Simulation summary

r2SCAN meta-GGA run on SrHgCdF6 in P-6, hexagonal finished: mean atomic volume = 13.0 Å³ per atom
a test of r2SCAN's magnetic order (no splitting calculated) run on Mg2Ru3TaO12 in I4_1md, tetragonal finished: average altermagnetic spin splitting (HSE06) = 0.000 eV
r2SCAN meta-GGA run on C15 ZrZn2, -2% strain applied along the [001] axis (remark: doubtful) finished: phonon-limited basal-plane resistivity at 300 K = 88.94 micro-ohm cm, ρ_c (phonon-limited, 300 K) = 100.7 micro-ohm cm, electronic MFP λ_e (T = 300 K) = 1.381 nm
HSEsol run on K3AgCl6 in P2_1/c, monoclinic finished: calculated minimum vertical gap between the valence and conduction bands = 1.55 eV, crystal density = 2.52 g cm⁻³, ΔE vs. competing phases = 64 meV/atom
DFT (PBEsol) run on Nb2Si2CN in P4mm, tetragonal finished: lowest ω_opt(Γ) (< 0 if imaginary) = 146.1 cm-1
r2SCAN meta-GGA run on GaBAs2 in P-4m2, tetragonal, -2.4% biaxial strain parallel to (001) finished: calculated band gap = 0.40 eV
DFT (PBEsol) run on ZnCu2Ge in Fm-3m finished: lowest ω_opt(Γ) (< 0 if imaginary) = 105.9 cm-1
r2SCAN+rVV10 run on Cs2AgAsBr6 in P4mm, tetragonal finished: crystal density = 4.73 g cm⁻³, ΔE vs. competing phases = 15 meV/atom, atomisation energy per atom = 2.82 eV/atom
DFT (PBE) run on matlockite-type SrBrF in P4/nmm finished: net magnetization = 0.00 μB per atom
DFT (PBEsol) run on Ca3PCl3 perovskite finished: lattice parameter a = 5.626 Å, crystal density = 2.402 g cm⁻³, average nearest-neighbor distance = 2.813 Å; vs measured: a = 5.683 Å (diffraction)
PBEsol+SOC run on HfNbC2 in P4/mmm, tetragonal, 1:1 superlattice finished: N(E) within ~0.4 eV of E_F = 0.296 states/eV per atom
r2SCAN+rVV10 run on K3Zn2GaSb3 in P31m, trigonal finished: rigidity modulus = 20 GPa, tensile modulus = 48 GPa